{"compound": "ordered Ta0.5Nb0.5Co3Al2", "space_group": "I4/mmm", "method": "r2SCAN+rVV10", "volume [Å³ per atom]": 12}
{"compound": "Pd5AgAu2", "space_group": "Pbam", "method": "r2SCAN", "volume [Å³ per atom]": 16}
{"compound": "TiNbWAu", "space_group": "P4/nmm", "method": "r2SCAN", "volume [Å³ per atom]": 17}
{"compound": "Mo2Ru3Cu2Rh", "space_group": "Amm2", "method": "PBEsol", "volume [Å³ per atom]": 13}
{"compound": "Zn3CoN", "space_group": "P4/mmm", "system": "uniaxial [001] strain of -2%", "method": "PBEsol", "volume [Å³ per atom]": 12}
{"compound": "ScAuAg", "space_group": "P4/mmm", "method": "PBEsol", "volume [Å³ per atom]": 18}
{"compound": "PbNiF6", "space_group": "R-3", "method": "r2SCAN", "volume [Å³ per atom]": 13, "lab value": "volume 13.71 Å³/atom (diffraction)"}
{"compound": "NaTlTe2", "space_group": "R-3m", "method": "PBEsol", "volume [Å³ per atom]": 31}
{"compound": "La4Rh3", "space_group": "I-43d", "method": "r2SCAN", "volume [Å³ per atom]": 26, "lab value": "volume 25.70 Å³/atom (diffraction)"}
{"compound": "PdAuTeO6", "space_group": "C2/c", "method": "r2SCAN", "volume [Å³ per atom]": 13}
{"compound": "BC8 carbon", "method": "r2SCAN", "volume [Å³ per atom]": 6, "lab value": "C (Fd-3m): volume 5.67 Å³/atom (323 K, diffraction)"}
{"compound": "SrAuO2", "space_group": "Pmma", "method": "r2SCAN", "volume [Å³ per atom]": 16}